r2SCAN+rVV10 gives Li3VO4·8H2O (space group P1) a B/G of 3.07, a longitudinal wave speed c$_{L}$ of 6.01 km s⁻¹, a transverse acoustic velocity of 2.86 km s⁻¹, a mean sound velocity v$_{m}$ of 3.22 km s⁻¹, a Debye temperature θ$_{D}$ of 469 K and a minimum lattice contribution to the thermal conductivity of 1.6 W m-1 K-1.
r2SCAN+U predicts that VO$_{3}$H$_{3}$ (space group P$\bar{1}$, No. 2) has a ΔE$_{hull}$ of 0.0 meV/atom and a ρ of 3.11 g/cm3.
HSE predicts that ordered Cd$_{0.25}$Hg$_{0.75}$Te (space group R3m, No. 160) (under 1.5 GPa pressure) has a theoretical E$_{gap}$ of 0.30 eV.
r2SCAN+rVV10 gives WO$_{3}$ (001) (monoclinic tungsten trioxide type) covered by Re (0001) (remark: the interface didn't stay intact) a vertical distance across the interface of 1.03 Å.
r²SCAN gives CsNH$_{2}$SO$_{3}$ (cesium sulfamate) (space group Pnma, No. 62) a cell volume per atom of 15.1 Å³ per atom. In the lab, CsNH2SO3 (P21/c) shows a volume of 14.83 Å³/atom (298 K, diffraction).
r²SCAN predicts that ZnFeGe (space group Pmmm, No. 47) has a R at λ = 450 nm of 59 %, a R at λ = 550 nm of 54 %, a R at λ = 633 nm of 51 % and a R at λ = 650 nm of 51 %.
HSE gives In$_{2}$LaRbCl$_{6}$ (space group R3, No. 146) a theoretical direct band gap of 4.39 eV and a theoretical SOC-corrected band gap of 4.17 eV.
r²SCAN gives the (211) surface of Ca6Ag16N (space group Im-3m) (ending in half a plane of Ag over Ag) an E$_{vac}$ − E$_{F}$ of 3.35 eV.
r2SCAN with HSE06 band edges predicts that F on S's site in CdGa4As4S (space group R3m) (in the growth that favours it most) has a defect formation energy ΔH$_{D}$,q (q = +1, E$_{F}$ = E$_{V}$) of 0.24 eV, a defect formation energy ΔH$_{D}$,q (q = 0, E$_{F}$ = E$_{V}$) of 1.27 eV and a defect formation energy ΔH$_{D}$,q (q = -1, E$_{F}$ = E$_{V}$) of 2.08 eV.
vdW-DF3-opt2 predicts that yttrium aluminum garnet (YAG) has an isotropic shear modulus of 107 GPa, an E (polycrystalline average) of 267 GPa, a Poisson coefficient ν in the isotropic approximation of 0.252, an elastic stiffness coefficient c$_{11}$ of 318 GPa, an elastic stiffness coefficient c$_{12}$ of 109 GPa and an elastic stiffness coefficient c$_{13}$ of 109 GPa. Experiment gives it a shear modulus of 115.7 GPa (ceramic), a Young's modulus of 300 GPa (ceramic), a Poisson's ratio of 0.25 (single crystal), a C11 of 333 GPa (cubic) and a C12 of 110.7 GPa (ultrasonic velocities).
r²SCAN predicts that Ga$_{3}$Co$_{2}$Sc (space group P6/mmm, No. 191) has a volume-normalized absorption cross section of a small nanosphere in water (400–700 nm) of 14 μm²/μm³ and a volume-normalized absorption cross section of a small nanosphere in water (700–1350 nm) of 5.7 μm²/μm³.
r2SCAN+rVV10 gives CrAlScFeTe$_{6}$ (space group Cm, No. 8) a largest atom-resolved magnetic moment of 3.38 μB, a saturation magnetization of 0.12 T and an energy advantage of parallel spin alignment over the best alternative arrangement of -107 meV per magnetic atom.
r²SCAN gives InRh$_{2}$Mg$_{3}$ (space group Cmmm, No. 65) an interband ε$_{2}$ at 0.5 eV of 53, an interband ε$_{2}$ at 0.75 eV of 37, an interband ε$_{2}$ at 1 eV of 28, an interband ε$_{2}$ at 1.25 eV of 23, an interband ε$_{2}$ at 1.5 eV of 17 and an interband ε$_{2}$ at 2 eV of 13.
r²SCAN gives ZnSnO$_{3}$ (zinc metastannate) (space group Amm2, No. 38) an effective mass of electrons of 0.26 m_0.
r2SCAN+rVV10 gives Sb(0001) on KCl(001) (rock salt structure) (remark: this method failed a lab check: a work of adhesion's change between two substrates) a work of interfacial separation per unit area of 0.17 J/m², a work of adhesion (capped at twice the metal surface energy) of 0.17 J/m² and a θ$_{c}$ of 116 °.
r2SCAN+rVV10 shifted to the HSE06 gap predicts that LiMgBrCl2 (space group P21/m) has a refractive index extrapolated to infinite wavelength of 1.75, an electronic part of the relative permittivity (ε$_{el}$) of 3.05, a n(589 nm) of 1.77, a double refraction at long wavelengths of 0.025, a birefringence (λ = 589 nm) of 0.028 and an Abbe value of 45.